Simulation summary

formula, space group, system, functional, result, experiment
orthorhombic HfNb5Pd2, Immm, (100)-plane biaxial strain: -2%, r2SCAN meta-GGA, unit cell dimension a 3.652 Å; unit-cell edge length b 4.323 Å; c-axis length 17.64 Å; volumetric mass density 10.20 g/cm³; nearest-neighbor distance averaged over all atoms 2.769 Å; smallest first-neighbour distance of palladium 2.735 Å, -
layered LiCoO2, R-3m, -, DFT-LDA, unit cell dimension a 2.786 Å; c-axis length 13.542 Å, "a = 2.816, c = 14.08 Å (powder X-ray diffraction)"
hexagonal CrCoGe, P63/mmc, -, DFT (PBEsol), unit cell dimension a 4.047 Å; c-axis length 5.001 Å; volumetric mass density 8.597 g/cm³; nearest-neighbor distance averaged over all atoms 2.391 Å, "a = 4.092, c = 5.145 Å (300 K, diffraction)"
monoclinic RbInI4O12, C2, (001)-plane biaxial strain: -0.5%, r2SCAN meta-GGA, unit cell dimension a 13.14 Å; unit-cell edge length b 5.526 Å; c-axis length 9.031 Å; volumetric mass density 4.856 g/cm³; nearest-neighbor distance averaged over all atoms 1.884 Å; smallest first-neighbour distance of oxygen 1.786 Å, -
tetragonal TaAs, I41md, +1% [001] uniaxial strain, r2SCAN meta-GGA, unit cell dimension a 3.430 Å; c-axis length 11.86 Å; volumetric mass density 12.18 g/cm³; nearest-neighbor distance averaged over all atoms 2.617 Å; smallest first-neighbour distance of tantalum 2.617 Å; d_max from Ta to its first coordination shell 2.619 Å, "unstrained TaAs (body-centered tetragonal, I41md): a = 3.435, c = 11.641 Å"
tetragonal Sn3CGe2, P-4m2, +1.5% [001] uniaxial strain, r2SCAN meta-GGA, unit cell dimension a 4.050 Å; c-axis length 17.71 Å; volumetric mass density 5.870 g/cm³; nearest-neighbor distance averaged over all atoms 2.465 Å; smallest first-neighbour distance of tin 2.333 Å; d_max from Sn to its first coordination shell 2.609 Å, -
triclinic ordered Zn0.5Cd0.5As4, P-1, -, DFT (PBEsol), unit cell dimension a 5.325 Å; unit-cell edge length b 5.422 Å; c-axis length 7.893 Å; volumetric mass density 5.720 g/cm³; nearest-neighbor distance averaged over all atoms 2.485 Å, -
monoclinic Rb2CO3, P21/c, -, PBE0, unit cell dimension a 5.903 Å; unit-cell edge length b 10.058 Å; c-axis length 7.620 Å; angle between the a and c axes 95.91 degrees, -